CsSbPo2 (P21/c), missing Cs atom, at the chemical potential limit most favorable to the defect | r2SCAN+rVV10 with HSE06 band edges | ΔH_f (E_F = E_VBM + E_g/2): 1.02 eV
LaPt4In (F-43m) | PBEsol with spin–orbit coupling | superconducting gap parameter Δ: 0.29 meV | spread in the pairing gap Δ: 33 % | London penetration length: 89 nm | SC coherence length (ξ): 150 nm | γ (with electron-phonon mass enhancement): 11 mJ/(K² mol of formula units) | D(E_F) including both spins: 0.46 per eV per atom
zinc selenate (I41/a) | HSE06+D3(BJ) | computed VBM–CBM gap: 4.2 eV
B2 potassium fluoride | r2SCAN | 11 component of the elastic stiffness tensor in Voigt notation: 105 GPa | 12 component of the elastic stiffness tensor in Voigt notation: 11.5 GPa | 44 component of the elastic stiffness tensor in Voigt notation: 12.3 GPa
M'-type lutetium tantalate, -2.4% biaxial strain parallel to (100) | r2SCAN | min. optical phonon freq. at Γ (imag. as negative): 109.1 cm⁻¹ | one-third of the trace of the high-frequency dielectric tensor: 4.479 | static refractive index n(0) averaged over directions: 2.116 [experimental value: unstrained LuTaO4 (M'-type fergusonite, P2/a, P2/c): electronic permittivity 4.18 (ceramic, 300 K, infrared reflectivity fit)]
Ba3Au4In4 (Immm) | r2SCAN | R at λ = 450 nm: 44 % | R at λ = 550 nm: 59 % | R at λ = 633 nm: 63 % | R at λ = 650 nm: 65 %
Mg2Cd2Te3Se (Cm), (11-3) surface plane | r2SCAN+rVV10 | surface energy σ: 0.4 J/m²
BaCaZn2Bi2H2 (Pm), 2/2 SL | HSE06 | volume: 23 Å3/atom